## Pd5ScLaSi2 [P4/mmm]
r²SCAN results
shear modulus: 42.2 GPa
Young's modulus: 114 GPa
Poisson ratio: 0.36
density: 8.25 g/cm³
hydrostatic bulk modulus: 131 GPa
universal anisotropy index: 0.14

## La2MgMoO6 [P-1]
r2SCAN+U shifted to the HSE06 gap results
calculated onset above band gap: 1.67 eV
onset of direct absorption at 10 per μm: 3.58 eV
direct absorption at 589 nm: 0.91 per μm
efficiency of an ideal solar cell 0.5 μm thick by direct absorption: 7.8 %

## FeGeOTe [P212121]
r²SCAN results
volume: 20.7 Å³/atom

## ZnAg2La8 [C2/m]
r²SCAN results
resistivity times mean free path along worst axis: 22.1 ×10⁻¹⁶ Ω m²

## AgCuAl4 [P4/mcc]
GGA-PBEsol results
lowest optical phonon at the zone centre (negative if imaginary): 61.95 cm⁻¹
resistivity from phonons at 300 K (in the basal plane): 8.641 μΩ cm
resistivity from phonons at 300 K (along c): 6.691 μΩ cm
electron-phonon coupling constant λ: 0.456
electrons' mean free path at 300 K: 11.91 nm

## GaInZnS4 [I-4]
r2SCAN shifted to the HSE06 gap results
refractive index at 589 nm (across c): 2.44
refractive index at 589 nm (along c): 2.43

## SnS [P63/mmc]
GGA-PBEsol results
volume: 23.9 Å³/atom
experiment: SnS (Pnma): volume = 24.31 Å³/atom (diffraction)

## NiZr3N [Cmcm]
r²SCAN results
elastic constant (C11): 310 GPa
elastic constant (C12): 112 GPa
elastic constant (C13): 102 GPa
elastic constant (C22): 259 GPa
elastic constant (C23): 99.0 GPa
elastic constant (C33): 290 GPa

## cubic Laves phase Mg2Nd
r²SCAN results
volume: 27.2 Å³/atom
experiment: volume = 27.08 Å³/atom (diffraction)

## P-3m1 TiSe2(0001) on F-43m ZnTe(110)
r2SCAN+rVV10 with HSE06 band edges results
remark: this method failed a lab check: a barrier's change between two metals on one substrate
electron barrier: 1.92 eV
hole barrier: 0.118 eV

## TiSrO3(11-20) surface [R-3c], top layer 2 O, then O, from the bulk band edges
r²SCAN results
surface electron affinity: 4.12 eV
experiment: TiSrO3 (Pm-3m): surface electron affinity = 3.9 eV

## ZnAu6Ge [I4/mmm]
r²SCAN results
formation energy: 0.01 eV/atom